DFT results

SiBiTe3 (P-31m)
functional: LDA
theoretical smallest direct gap: 0.760 eV
measured: SiBiTe3 (R-3): band gap = 0.25 eV (infrared absorption edge)

Mg₉Si₅ (R32)
functional: r²SCAN
elastic constant (C11): 136 GPa
elastic constant (C12): 32.9 GPa
elastic constant (C13): 19.0 GPa
elastic constant (C33): 137 GPa
elastic constant (C44): 27.0 GPa
elastic constant (C14): 2.5 GPa

KNiInF₆ (P3̄1c)
functional: r2SCAN+U shifted to the HSE06 gap
refractive index at long wavelengths: 1.43
electronic permittivity: 2.05
refractive index at 589 nm: 1.44
birefringence at long wavelengths: 0.021
birefringence at 589 nm: 0.022
Abbe number: 72

GaSn₂Sb (I4̄2d), (110) facet, 11.2 Å thick layer
functional: HSE06
density of states within about 0.2 eV of the Fermi level: 0.071 states/eV per atom

rhombohedral MoS₂(0001)/orthorhombic Zn₂SnO₄(101) [spinel (111)]
functional: r2SCAN+rVV10
work of separation: 0.695 J/m²
shortest distance across: 2.45 Å
interface dipole: -0.346 eV

ordered Hf₀.₅Zr₀.₅O₂ (Pc), nearest-neighbor Sr_Hf–F_O pair, ordered alloy
functional: HSE06
binding energy (positive if they attract) (Fermi level at mid-gap): 0.77 eV
binding energy (positive if they attract) (Fermi level at the conduction band's bottom): 0.41 eV
binding energy (positive if they attract) (between neutral defects): 4.46 eV

ordered Ba₂.₅Sr₀.₅Ti₂O₇ (Amm2), at 4.5 GPa
functional: PBEsol
theoretical band gap: 1.92 eV

Re₇Co₃ (P2₁)
functional: r²SCAN
energy of the cheapest swap of two unlike atoms: 0.15 eV

rock salt-structured BaO(110)–Pd(111) interface
functional: r2SCAN+rVV10
remark: this method failed a lab check: a work of adhesion's change between two substrates
work of separation: 1.43 J/m²
work of adhesion (at most twice the metal's surface energy): 1.43 J/m²
contact angle: 104 degrees

Y3Rh2Ir7 (R-3m)
functional: r²SCAN
shear modulus: 72.7 GPa
Young's modulus: 196 GPa
Poisson ratio: 0.35
density: 14.5 g/cm³
hydrostatic bulk modulus: 221 GPa
universal anisotropy index: 1.1

Ag₂CdSnSe₃S (Cm)
functional: HSE06
theoretical band gap: 0.82 eV

MnRu (Pm-3m)
functional: PBEsol+SOC
net magnetic moment: 1.52 μB/atom

SmCo2Al8 (Pbam)
functional: r²SCAN
remark: metallic, and in good metals electrons carry most of the heat
bulk over shear modulus: 1.47
longitudinal sound speed: 6.85 km/s
transverse sound speed: 4.09 km/s
mean sound speed: 4.53 km/s
Debye temperature: 536 K
minimum lattice thermal conductivity: 1.3 W/(m K)

Sc₃C₂O (P3̄m1)
functional: r²SCAN
net magnetic moment: 0.00 μB/atom

WPt₃Cu₂ (P4/mmm)
functional: PBEsol
volume: 13.9 Å³/atom

Ti2Mo2Ru (I4/mmm), +2.4% uniaxial strain along [100]
functional: TPSS
volume: 15.3 Å³/atom

NiSnSbO6 (C2/c)
functional: r2SCAN+U
shear modulus: 70.2 GPa
Young's modulus: 181 GPa
Poisson ratio: 0.29
density: 6.34 g/cm³
hydrostatic bulk modulus: 133 GPa
universal anisotropy index: 0.68

CsLaSnBr₆ (P312)
functional: r2SCAN+rVV10
electrons per atom (filled shells, Cs 5p): 6.0
band centre from the valence band top (filled shells, Cs 5p): -7.28 eV
electrons per atom (filled shells, La 5d): 1.6
electrons per atom (filled shells, La 4f): 0.2
band centre from the valence band top (filled shells, La 4f): -1.59 eV
electrons per atom (filled shells, Sn 5s): 2.0

LiPdH₃ (Pm3̄m)
functional: r²SCAN
remark: the crystal is unstable
energy to give off H2: -0.11 eV per molecule

Sc₅Ti₅Sn₆ (Amm2)
functional: r²SCAN
plasma frequency: 1.58 eV
rms Fermi velocity: 2.03 ×10⁵ m/s
resistivity times mean free path: 42.4 ×10⁻¹⁶ Ω m²
lowest plasma frequency: 1.31 eV
highest plasma frequency: 1.84 eV
resistivity times mean free path along best axis: 34.5 ×10⁻¹⁶ Ω m²

PbB₂O₃F₂ (P31m)
functional: r²SCAN
largest shear thickness coupling k2: 10.3 %
largest clamped film e31f: 1.08 C/m²
largest harvesting figure: 9.4 GPa

scheelite-type barium tungstate, point defect Nb_W
functional: r2SCAN with HSE06 band edges
unpaired electrons (charge +2): 1
unpaired electrons (charge +1): 0.00
unpaired electrons (charge 0): 1
unpaired electrons (charge -1): 0.00

In₂(C₂O₄)(SeO₃)₂·4H₂O (P1̄)
functional: HSE06
theoretical band gap: 5.08 eV

NaSbI₄ (P2/c)
functional: r2SCAN+rVV10
density: 4.57 g/cm³
energy above competing phases: 47 meV/atom
cohesive energy: 2.31 eV/atom